Compound	Space group	System	Theory	Remark	Result	observed
K2(HCO3)F·H2O	P21/m	holes	r2SCAN + spin-orbit coupling	The holes are so heavy that they may hop rather than move in bands, which the calculation assumes	Seebeck coefficient α for a doping density of 1e+18/cm³ at 300 K 820 μV K⁻¹; Seebeck coefficient α for a doping density of 1e+19/cm³ at 300 K 621 μV K⁻¹; Seebeck coefficient α for a doping density of 1e+20/cm³ at 300 K 422 μV K⁻¹; Seebeck coefficient α for a doping density of 1e+21/cm³ at 300 K 219 μV K⁻¹	-
TlGeTe3	P21/m	-	DFT-PBEsol	-	average nearest-neighbor distance at the 4-coordinate Tl site 2.995 Å	-
HfZnGa	P6$_{3}$/mmc, #194	-	DFT-r2SCAN	-	elastic tensor component C$_{11}$ 242 GPa; elastic tensor component C$_{12}$ 67.0 GPa; elastic tensor component C$_{13}$ 86.7 GPa; elastic tensor component C$_{33}$ 194 GPa; elastic tensor component C$_{44}$ 106 GPa	-
cesium tetrachlorogallate (CsGaCl$_{4}$)	Pnma, #62	-	r2SCAN+rVV10	-	incompressibility 13 GPa	-
La$_{8}$Ir$_{2}$Pt$_{3}$	C2/m, #12	-	DFT-r2SCAN	-	N(E$_{F}$) with SOC 0.78 per eV per atom; atomisation energy per atom including spin-orbit effects 5.40 eV atom⁻¹	-
RuRh$_{3}$Pt$_{4}$	C2/m, #12	-	DFT-r2SCAN	-	unscreened Drude plasma energy 6.70 eV; smallest principal Drude plasma energy ħω_p 6.50 eV; quasi-static Q$_{LSPR}$ (−ε$_{1}$/ε$_{2}$) at 633 nm 1.3; solar absorptance at zero transmittance 17 %; visible light transmittance of a 10 nm film 12 %; hyperbolic window width 0.00 eV	-
LiTl2GeCl5	Cmc21	-	r2SCAN+rVV10	-	volume 26.2 Å^3/atom	-
CsNi$_{3}$In$_{4}$	R-3m, #166	-	r2SCAN+rVV10	-	volume 23.0 Å^3/atom	-
film of Ag(001) on BaO-terminated BaSnO$_{3}$(001)	-	-	r2SCAN+rVV10 with HSE06 band edges	-	n-type Schottky barrier 0.19 eV	-
YCo$_{2}$Sn$_{2}$	P2$_{1}$/m, #11	-	DFT-r2SCAN	-	N(E$_{F}$) with SOC 0.63 per eV per atom	-
arsenic triselenide (As$_{2}$Se$_{3}$)	C2/m, #12	+3% [100] uniaxial strain	HISS	-	theoretical energy band gap 1.35 eV	As2Se3 (P21/c): band gap 1.99 eV (an indirect gap, at 10 K, by electroabsorption, on a single crystal)
amorphous SnGeTe (atomic ratio Sn:Ge:Te = 12:50:38)	-	-	r2SCAN+rVV10	a learned potential made the glass	density d 5.62 g/cm³	-
BaSCl	C2/m	-	DFT-PBEsol	-	volume 28.2 Å^3/atom	-
Fe$_{2}$CoPd$_{3}$	P2/m, #10	-	EAM (force field)	-	incompressibility 183 GPa	-
Ca$_{3}$CdO$_{4}$	Pm-3m, #221	-	r2SCAN with the gap of HSE06, with independent particles	-	largest principal value of the long-wavelength refractive index n$_{∞}$ 1.94; single-oscillator energy E$_{0}$ 8.6 eV	-
ScAgAl	P6$_{3}$/mmc, #194	-	DFT-r2SCAN	-	hyperbolic window width 0.09 eV; mean interband ε″ (800–2500 nm) 19	-
ScInPbI$_{6}$	P312, #149	-	DFT-HSE06	-	lowest Γ-point phonon frequency excluding acoustic modes (imaginary reported as negative) 12.35 1/cm	-
Ba$_{2}$Hf$_{3}$O$_{8}$	C2/m, #12	-	DFT-r2SCAN	-	E$_{hull}$ 104 meV atom⁻¹; cohesive energy (E$_{coh}$) 7.11 eV atom⁻¹; ρ$_{calc}$ 7.31 g/cm³; DFT+SOC formation energy -3.582 eV atom⁻¹	-
La$_{2}$OTe$_{2}$	Ibam, #72	p-type conduction	HSE06 + spin-orbit coupling	-	maximum PF/τ at 600 K with a Seebeck coefficient of at least 100 μV/K in magnitude 7.8 ×10¹⁰ W/(m K² s)	-
Ba$_{3}$Ag$_{4}$Sn$_{2}$	C2/m, #12	(001) facet, 9.3 Å thick film	DFT-PBEsol	-	theoretical energy band gap 0.00 eV	-
Mn$_{3}$Ni$_{2}$Cu	P-3m1, #164	-	DFT-r2SCAN	-	decomposition energy (negative if stable) 41 meV atom⁻¹; D(E$_{F}$) 0.48 per eV per atom	-
β-Al$_{0.5}$Ga$_{1.5}$O$_{3}$/β-Al$_{0.75}$Ga$_{1.25}$O$_{3}$ heterostructure, strained to β-Al$_{0.5}$Ga$_{1.5}$O$_{3}$ (−201)	-	-	a dielectric-dependent hybrid + spin-orbit coupling	this method failed a lab check: barrier for holes	valence band offset (β-Al$_{0.5}$Ga$_{1.5}$O$_{3}$ relative to β-Al$_{0.75}$Ga$_{1.25}$O$_{3}$) 0.089 eV	-
BaGeOF$_{4}$	Pbcm, #57	point defect F$_\text{O}$, growth conditions giving the lowest defect formation energy	r2SCAN with HSE06 band edges	-	formation energy ΔE$_{f}$ with the Fermi level at the center of the bandgap 0.42 eV	-
PdSeI2	P-1	-	r2SCAN+rVV10	-	theoretical SOC-corrected minimum direct gap 0.80 eV	-
Sn2PtS6	C2/m	-	rev-vdW-DF2	-	average electron effective mass 0.44 m_0	-
Na3NiO3	P-1	-	r2SCAN+U	-	energy offset ΔE to the next same-spin valence band 0.05 eV	-
beta-arsenic telluride	R-3m, #166	two-dimensional crystal, 2-layer stack	r2SCAN+D3(BJ)	-	cleavage energy 0.38 J/m^2	-
Al2Br4I4Ti	C2/m	-	r2SCAN+U+rVV10	-	electron effective mass m$_{n}$* (density of states) 11 m_0; conduction band effective density of states N$_{c}$ at 300 K 9.1e+20 per cm³; CB1–CB2 separation within the CBM spin channel 0.31 eV; hole mass 21 m_0; hole DOS effective mass 11 m_0; effective valence band density of states (300 K) 8.6e+20 per cm³	-
Ag$_{2}$MnCl$_{4}$	I-42m, #121	-	r2SCAN+U+rVV10	-	Curie–Weiss temperature -2.6 K	-
Cs2UO2Br4	P21/c	at 300 K	r2SCAN+rVV10	-	lattice thermal conductivity κ$_{L}$ 0.30 W/m-K; phonon thermal conductivity of the isotopically pure crystal 0.30 W/m-K; κ$_{ph}$ with boundary scattering for 100 nm grains 0.28 W/m-K; thermal diffusivity α (lattice only) 0.25 mm²/s; C$_{V}$ per unit volume 1.16 MJ/(m³ K)	-
SrNi$_{3}$In$_{2}$	P6/mmm, #191	-	DFT-r2SCAN	-	bare plasma frequency ω$_{pl}$ 4.24 eV; rms band velocity at the Fermi level 6.37 ×10⁵ m/s; ρλ 18.9 ×10⁻¹⁶ Ω m²; smallest intraband plasma frequency 2.31 eV; maximum plasma frequency 6.58 eV; ρ$_{0λ}$ along the best axis 8.55 ×10⁻¹⁶ Ω m²	-
Sr$_{3}$PtAl$_{2}$InSn$_{2}$	Amm2, #38	-	DFT (LDA)	doubtful: it includes the strain energy of another functional's geometry	formation energy per atom -0.62 eV atom⁻¹	-